First-principles data

Crystal; Symmetry; Case; Method; Remark; Calculated energy gap [eV]; expt.
intermetallic Mg6Cu6Zn; P6/mmm; -; r²SCAN; -; 0.00; -
In2Al2As3P; Amm2; -; HSE; -; 1.66; -
Sr2TiRuO6 (strontium titanium ruthenium oxide); Fm-3m; -; WC; -; 0.00; -
Pb3Bi(PO4)3; Cc; -; PBE0; -; 5.81; -
intermetallic SrSc4Ni5; P4/mmm; -; r²SCAN; -; 0.00; -
K2RbSc3Te6 (potassium rubidium scandium telluride); Cm; -; r²SCAN; -; 1.21; -
Rb3TbDy2O6 (rubidium terbium dysprosium oxide); C2/m; -; HSE; 4f levels left out; 5.06; -
MnGeS3; P21/m; -; r2SCAN+rVV10; -; 0.00; -
orthorhombic germanium monosulfide; Pnma; +1.6% uniaxial strain along [001]; r2SCANh; -; 1.82; unstrained GeS (Pnma): band gap = 1.59 eV (single crystal, room-temperature absorption)
intermetallic Ag2Au4Zn; Cmmm; -; HSE; -; 0.00; -
Magnéli phase Ti9O17; -; -; r2SCAN+U; -; 0.61; -
AgScSe2 (silver scandium selenide); P212121; -; HSE; -; 1.67; -
RbNaAgCl3 (rubidium sodium silver chloride); P21/m; -; HSE; -; 4.00; -
ordered Al0.5In0.5O; I4mm; +2% uniaxial strain along [110]; HLE17; -; 2.68; -
Zr2Sn3S10 (zirconium tin sulfide); P-3m1; -; HSE06+D3(BJ); -; 1.56; -
BaNi2Sn2; P4/nmm; -; r²SCAN; -; 0.00; -
ScCrRh2; P4/mmm; -; r²SCAN; -; 0.00; -
Sc3AlTe6 (scandium aluminum telluride); R-3; -; HSE; -; 0.78; -
Na2CaAsF; P4/mmm; -; HSE; -; 1.91; -
intermetallic ScCu4ZnAl2; P4/mmm; -; r²SCAN; -; 0.00; -
Cd2OTe; I-42d; +3% biaxial strain in the (001) plane; HSE; -; 0.43; -
C10H4F3NO2S; P21/c; at 8 GPa; rVV10; -; 2.53; -
intermetallic Sc4TiPd5; P4/mmm; -; r²SCAN; -; 0.00; -
Sr3BiBr3 (strontium bismuth bromide); Pm-3m; -; r2SCAN+SOC; -; 1.40; -